At the r²SCAN+rVV10 and r²SCAN level, Rb2AgTaS4 (Fddd) shows a strongest infrared line wavenumber of 397 cm-1, a highest infrared intensity among the vibrational modes of 395 km/mol, a total integrated IR intensity of 1100 km/mol and a highest infrared-active longitudinal optical mode frequency of 423 cm-1.
At the PBEsol level, ZrMnZn3Hg (R3m) ([0001] axis strained uniaxially by +0.8%) shows an a-axis lattice constant of 5.008 Å, a c-axis length of 13.12 Å, a ρ_calc of 9.488 g/cm^3, an average nearest-neighbor distance of 2.651 Å, a minimum distance from Hg to its nearest neighbors of 2.603 Å and a longest Hg bond length in the first coordination shell of 2.996 Å.
According to r2SCAN, spinel tin nitride (Fd-3m) has an averaged Sn self-IFC of 320 N/m and an averaged N self-IFC of 244 N/m.
According to r²SCAN+rVV10, C10H8N2S (P-1) has an energy above the convex hull of 253 meV/atom, an E_coh per atom of 5.11 eV atom⁻¹ and a ρ_calc of 1.49 g/cm^3.
According to rVV10, ordered PtSe1.5Te0.5 (P3m1) (uniaxial ε_[1-100] = +2%, ε⊥ = 0) has a lowest optical phonon frequency at Γ (imaginary shown as negative) of 29.70 cm-1.
According to r2SCAN, Pb2MgWO6 (Pnma) has a K0 of 98 GPa.
At the r2SCAN level, Zr2Pd (I4/mcm) shows a Fermi-level density of states of 1.03 per eV per atom.
According to PBEsol, CuBTe2 (I-42d) (remark: doubtful) has an electron effective mass of 0.42 mₑ.
At the HSE06 level, Li3YBi2 (P-3m1) shows a calculated direct gap Eg^dir of 1.11 eV and a calculated band-gap energy (incl. SOC) of 0.00 eV.
According to r2SCAN, the (100) facet of gallium tantalate (C2/m) (outermost layer O, subsurface Ga, O and O) has a scalar surface stress ½ Tr f (positive if tensile) of 1.3 N/m.
According to r²SCAN+U shifted to the HSE06 gap, Cs2USeBr5 (I4mm) has a calculated E_onset − Eg of 0.15 eV, a direct absorption edge (α = 10 μm⁻¹) of 2.76 eV, an α_direct at λ = 589 nm of 0.00 per μm and a theoretical maximum power conversion efficiency of a 0.5 μm thick solar cell from direct absorption of 12.7 %.
According to r²SCAN+rVV10 with HSE06 band edges, a Mo vacancy in ordered W0.5Mo0.5S2 (Cmm2) (remark: further charges may be stable) has an unpaired electron count at charge 0 of 0.00, an unpaired electron count at charge -1 of 1 and an unpaired electron count at charge -3 of 1.
At the r2SCAN level, Y6AgGe2S14 (P1) shows a net magnetic moment μ of 0.00 μ_B/atom.
At the HSE06 level, CsSmCdTe3 (Cmcm) (remark: 4f levels left out) shows a calculated band gap Eg of 2.15 eV.
According to r2SCAN, ordered Ta1.8Nb0.2O5 (I-4) has a position of the strongest Raman peak of 102 cm-1, a strongest Raman peak area as % of total spectral area of 15, a Raman scattering efficiency of the most intense mode of 250 ×10⁻⁹ per cm per sr, a total Raman scattering efficiency of 1700 ×10⁻⁹ per cm per sr and a directionally averaged high-frequency permittivity of 4.66.
According to vdW-DF-cx, the (110) facet of RbClF (I4/mmm) (d_slab = 8.4 Å) has a surface IP of 5.87 eV.
According to GW (G0W0 from r²SCAN), Ba2LaSbO6 (R-3) has a calculated direct gap Eg^dir of 6.52 eV, a VBM quasiparticle weight Z of 0.77, a Z(CBM) of 0.83, a calculated band-gap energy (incl. SOC) of 6.41 eV and a calculated lowest direct energy gap with spin–orbit effects of 6.53 eV.
According to r2SCAN, ZrTiCu (I4mm) has an imaginary part of the dielectric constant due to interband transitions at 3 eV of 11 and an imaginary part of the dielectric constant due to interband transitions at 5 eV of 8.9.
According to a dielectric-dependent hybrid with spin–orbit coupling, the β-AlGaO3/β-(AlxGa1−x)2O3 (x = 0.375) heterojunction on β-Al1.25Ga0.75O3(010) has a conduction band offset Ec(β-Al0.75Ga1.25O3) − Ec(β-AlGaO3) of -0.325 eV, a calculated band gap Eg of β-AlGaO3 of 6.453 eV and a calculated band gap Eg of β-Al0.75Ga1.25O3 of 6.104 eV.
According to r2SCAN, Fe2Co5Ni (I4/mmm) has a shortest Co–Co distance of 2.49 Å, a minimum Fe–Co interatomic distance of 2.49 Å and a minimum Fe–Ni interatomic distance of 2.49 Å.
According to HSE06, a Mg substitutional on Al paired with a N substitutional on O in α-aluminum oxide (remark: Mg_Al–N_O(-2) is lower with its parts further apart; shallow levels aren't counted) has a minimum stable charge of -2 e.
At the HSE06 level, a Ge substitutional on Si in amorphous Si–N–O (36.4 at.% Si, 18.2 at.% N and 45.5 at.% O) (remark: this method missed its lab check in oxides; a learned potential made the glass; HSE06 spreads holes too much in silica; often inside a band) shows a standard deviation of the vertical -1 → -2 trap level above the valence band edge, taken over sites of 0.87 eV.
According to PBEsol+DMFT, FeCoNi3 (R3m) (at 4 GPa) has a largest long-lived d-shell local moment in the paramagnetic state of 1.876 μ_B and a highest instantaneous on-site magnetic moment of the d electrons of 2.413 μ_B.
According to r²SCAN+rVV10, amorphous AlHfOxNy (Al:Hf = 83:17, O:N = 57:43) (remark: a learned potential made the glass) has an ion-clamped dielectric constant of 3.84 and an ε(0) of 11.6.
According to r2SCAN, NiRuIrPt (P4mm) has a real relative permittivity (n² − k²) at 633 nm of -27 and an imaginary part of the dielectric function at 633 nm of 36.
According to r²SCAN shifted to the HSE06 gap, BaLaZnRuO6 (P1) has a RI (long-wavelength limit) of 2.38, an electronic contribution to the dielectric constant of 5.65, an index of refraction at 589 nm of 2.53, a birefringence in the long-wavelength limit of 0.022, a Δn at 589 nm of 0.041 and a direct absorption edge (α = 1 μm⁻¹) of 2.77 eV.
According to PET-OMAD-S (machine-learned potential), GaY2ScN4 (Cm) (remark: without LO-TO splitting) has a maximum zone-center phonon frequency (no LO-TO splitting) of 606 cm-1.
At the r2SCAN level, RbNa3Pa4O12 (Im-3) shows a rubidium electric field gradient (Vzz) of 0.00 ×10²¹ V/m², a sodium electric field gradient (Vzz) of 2.03 ×10²¹ V/m², an EFG asymmetry (Na) of 0.01, a Na quadrupolar coupling constant CQ (absolute value) of 5.11 MHz, a position of the highest-frequency peak in the sodium NQR spectrum of 2.55 MHz and a protactinium electric field gradient (Vzz) of 8.63 ×10²¹ V/m².
According to r2SCAN, D03 Fe3Ge (+2% (110) biaxial strain) has a density of states N(E) averaged over approximately EF ± 0.2 eV of 0.711 states/eV per atom, an average electron speed at the Fermi level of 3.937 10⁵ m/s, a spin polarisation of the electronic states near the Fermi level of -45.31 % and a largest local magnetic moment (spin contribution) of 2.641 μ_B. Experiment gives unstrained Fe3Ge (Pm-3m) an ordered moment of 2.2 μB (for Fe, by magnetisation measurements).
At the r²SCAN shifted to the HSE06 gap level, sodium gallium hydride (Cmcm) shows a direct absorption edge (α = 1 μm⁻¹) of 6.22 eV, a calculated E_onset − Eg of 0.29 eV, a direct absorption edge (α = 10 μm⁻¹) of 6.50 eV, an α_direct at λ = 589 nm of 0.00 per μm and a theoretical maximum power conversion efficiency of a 0.5 μm thick solar cell from direct absorption of 0.0 %.
At the r²SCAN with spin–orbit coupling level, electrons as charge carriers in barium thiocyanate (C2/c) shows a max. power factor/τ (T = 300 K) of 19 ×10¹⁰ W/(m K² s), a max. power factor/τ (T = 600 K) of 29 ×10¹⁰ W/(m K² s) and a max. power factor/τ (T = 900 K) of 36 ×10¹⁰ W/(m K² s).
According to PET-MAD-S 1.6 (machine-learned potential), RuIn3 (P4_2/mnm) (+1.2% shear, axes [001] and [110]) has a lowest optical phonon frequency at Γ (imaginary shown as negative) of 57.44 cm-1.